Crystal; Symmetry; Case; Functional; Average volume per atom [Å³/atom]; experiment
rubidium sodium manganese fluoride Rb2NaMnF6; #139; -; PBE; 16; volume = 15.15 Å³/atom (diffraction)
indium aluminum nitride InAlN2; #156; -3% axial strain in the [0001] direction; WC; 13; -
lithium zirconium sulfide Li2Zr5S8; #12; -; r2SCAN; 19; -
Hf2CN; #166; -; optB88-vdW; 12; -
K-Ba-Bi compound KBaBi; #194; -; PBE; 42; -
thallium tantalum selenide Tl3TaSe4; #217; -; r2SCAN; 32; -
tin silicide SnSi3; #115; +1.5% equibiaxial strain in (001); GFN1-xTB (tight binding); 24; -
gallium iodide GaI; #225; -; r2SCAN+rVV10; 34; -
TiOF2; P3121; -; PBE; 14; -
Mg9Bi8; R-3m; -; r2SCAN+rVV10; 28; -
strontium cadmium iodide SrCd2I6; #164; -; HSE06+D3; 37; -
magnesium scandium oxide MgSc2O4; #227; -; PBE; 12; -
TlGeCl3; #161; -; rev-vdW-DF2; 29; -
cesium beryllium hydride CsBeH3; #71; -; r2SCAN+rVV10; 19; -
brucite MgH2O2; P-3m1; at 6 GPa; PET-OMat-S+D3(BJ) (machine-learned potential); 7; MgH2O2 (P-3m1) at ambient pressure: volume = 8.15 Å³/atom (diffraction)
AlVBPO8; P2; -; r2SCAN; 14; -
Sc-Tc-Ag compound Sc2TcAg2; #139; -; r2SCAN; 18; -
cubic diamond (C); -; 10 GPa; r2SCAN; 6; C (Fd-3m) at ambient pressure: volume = 5.67 Å³/atom (diffraction)
potassium sodium copper oxide KNa2CuO2; #107; 8 GPa; r2SCAN; 14; -
AsO2F; C2/m; -; r2SCAN; 13; -
Sr2ScO3Cl; P4/nmm; -; r2SCAN+rVV10; 17; -
CaGeAsBr3; #156; -; r2SCAN+rVV10; 29; -
chalcopyrite MgSiP2; I-42d; -; HSE06; 21; volume = 20.65 Å³/atom (diffraction)
VNbCP; #160; -; PBE; 13; -